TaMoC (P3m1); r²SCAN; volume 13.1 Å³/atom
Au₂InSi₃ (P4̄m2); PBEsol; calculated energy band gap 0.00 eV
HfTi2Se4 (C2/m); r²SCAN; resistivity–mean free path product along the worst axis 201 ×10⁻¹⁶ Ω m²
Sr₃La(CN₂)₂F₅ (Cm); r²SCAN; centroid of the Sr-projected phonon DOS 139 cm⁻¹; centroid of the La-projected phonon DOS 138 cm⁻¹; centroid of the C-projected phonon DOS 855 cm⁻¹; centroid of the N-projected phonon DOS 538 cm⁻¹; centroid of the F-projected phonon DOS 261 cm⁻¹
KNiRuBr₆ (P312); r2SCAN+U+rVV10 shifted to the HSE06 gap; calculated optical absorption onset relative to Eg 0.09 eV; direct optical absorption onset E_onset at 10 μm⁻¹ 3.19 eV; direct contribution to the absorption coefficient at 589 nm 2.4 per μm; ideal solar cell efficiency η (thickness L = 0.5 μm, direct absorption) 15.1 %
RhCo (P4/mmm), (110) surface, 9.2 Å film; LDA; average DOS within approximately ±0.2 eV of the Fermi level 1.997 states/eV per atom; DOS spin polarization near EF -25.46 %; highest spin magnetic moment among all atomic sites 1.734 Bohr magnetons
Cs₂Rb₆TeSe₃ (Fmm2); N12; electron effective mass 0.32 mₑ
KBiMgI₆ (P312); r2SCAN shifted to the HSE06 gap with spin–orbit coupling; calculated optical absorption onset relative to Eg 0.01 eV; direct optical absorption onset E_onset at 10 μm⁻¹ 2.55 eV; direct contribution to the absorption coefficient at 589 nm 0.00 per μm; ideal solar cell efficiency η (thickness L = 0.5 μm, direct absorption) 14.3 %
Fe3Zn (R-3m); r²SCAN; magnetic moment per atom 1.94 μ_B/atom
WZ indium monoarsenide; HSE06; calculated energy band gap 0.47 eV [experimental value: InAs (wurtzite, P63mc): band gap 0.44 eV (nanostructure, 300 K, polarized photocurrent spectroscopy)]
Sc₈CN₃S₄ (R3̄m); r²SCAN; interband ε2 averaged over 800–2500 nm 1.2
LaFeAl₄ (Pmma); r²SCAN; bulk elastic modulus 80 GPa
NaAg₄I₅ (I4/mmm); r²SCAN; lowest optical-branch frequency at the BZ center (negative for an imaginary mode) 19.68 cm⁻¹; one-third of the trace of the high-frequency dielectric tensor 5.665; static refractive index n(0) averaged over directions 2.380
ScCo2 (P63/mmc); r²SCAN; unscreened Drude plasma frequency ħω_p 3.47 eV; lowest principal unscreened plasma frequency 3.32 eV; ħω of the lowest plasmon 9.38 eV; −Re(ε)/Im(ε) at a wavelength of 633 nm 0.12; solar absorptance αs (opaque) 38 %; visible light transmittance of a 10 nm film 18 %
Sr₅Ge₂Te₂ (Cmce); r2SCAN+rVV10; shear modulus 26 GPa; elastic modulus (E) 63 GPa
LaOBr(001) (P4/nmm) deposited on FeCo(110) (Pm3̄m); r2SCAN+rVV10 (remark: an idealized interface; this method failed its lab check); relaxed-ion inverse interface capacitance 0.0 m²/F; interface contribution to EOT (relaxed ions) 0.0 angstrom
InAl₂Ge₂ (P3̄m1); r²SCAN; DOS at EF 0.34 per eV per atom
ZnGaAl₂ (P4/mmm); r2SCAN+rVV10; signed spin polarisation of the current (majority +, minority −) 0.00 %; root-mean-square band velocity at EF 16.06 10⁵ m/s; lowest plasma frequency ωp along any direction 11.75 eV; resistivity × mean free path (ρλ) 5.9 10⁻¹⁶ Ω m²; ρλ along the best axis 5.6 10⁻¹⁶ Ω m²; (ρλ)_max (worst axis) 6.0 10⁻¹⁶ Ω m²
Li₄CrNbO₆ (C2); r2SCAN+U; electric field gradient Vzz at Cr -0.36 ×10²¹ V/m²; asymmetry parameter of the electric field gradient at Cr 0.15; size of the Cr NMR quadrupolar coupling CQ 1.29 MHz; max. NQR freq. (Cr) 0.649 MHz; electric field gradient Vzz at Nb 2.45 ×10²¹ V/m²; asymmetry parameter of the electric field gradient at Nb 0.65
V₆Mo₅As (Immm); r²SCAN; ⟨q_Bader⟩(V) 0.70 e; ⟨q_Bader⟩(Mo) -0.59 e; ⟨q_Bader⟩(As) -1.22 e
Zr₅GaSn₃ (P6₃/mcm), gallium–tin anti-site defect pair, charge: 0; r²SCAN; defect formation energy E_form of a closely spaced antisite pair 1.13 eV
La₂Zn₄GaAl₃ (C222); r2SCAN+SOC; average DOS within approximately ±0.4 eV of the Fermi level 0.285 states/eV per atom
WMoSe₄ (P6̄m2), nickel substitutional on tungsten (Ni_W); r2SCAN+rVV10 with HSE06 band edges (remark: further charges may be stable); N_unpaired (q = +1) 1; N_unpaired (q = 0) 0.00; N_unpaired (q = -1) 1
La₂MgAu₃Zn₄ (P4̄m2); r²SCAN; minimum gold–zinc bond distance d_min 2.61 angstrom; minimum magnesium–zinc bond distance d_min 2.69 angstrom; minimum lanthanum–gold bond distance d_min 3.23 angstrom
germanium(II) telluride (GeTe) (Pnma); r2SCAN+rVV10; valence band DOS mass 0.49 mₑ; effective density of states in the valence band at room temperature 8.7e+18 cm⁻³; E(VB) − E(VB−1) 0.24 eV
HfZr₂GeS₈ (C222); PBEsol; E_form -1.09 eV per atom
Mg₃₀CoFeO₃₂ (P4/mmm); r2SCAN+U; calculated energy band gap 2.33 eV
Ba2Zn2ClF7 (P21/m); r²SCAN; Fröhlich coupling constant α for electrons 4.76; electron polaron binding energy 174 meV; e⁻ polaron eff. mass 1.9 mₑ; average longitudinal optical (LO) phonon energy 34 meV
Be3ZnSe4 (P-43m), at 5 GPa; PET-OMat-S (machine-learned potential); volume 17.7 Å³/atom
ZrMn₆Si₆ (P6/mmm); r²SCAN; electric field gradient Vzz at Zr -0.74 ×10²¹ V/m²; asymmetry parameter of the electric field gradient at Zr 0.00; size of the Zr NMR quadrupolar coupling CQ 3.13 MHz; max. NQR freq. (Zr) 0.939 MHz; electric field gradient Vzz at Mn -6.00 ×10²¹ V/m²; asymmetry parameter of the electric field gradient at Mn 0.37
Y3Pd2Ge4 (C2/m); r²SCAN; small-sphere absorption in water over the 400–700 nm range 18 μm²/μm³; small-sphere absorption in water over the 700–1350 nm range 6.3 μm²/μm³
Sr₂LuSbO₆ (P2₁/c), spin-restricted; r²SCAN; volume 13.7 Å³/atom